The element dysprosium has an atomic electron affinity of 0.015 eV. The measured atomic electron affinity of neodymium is 0.097 eV.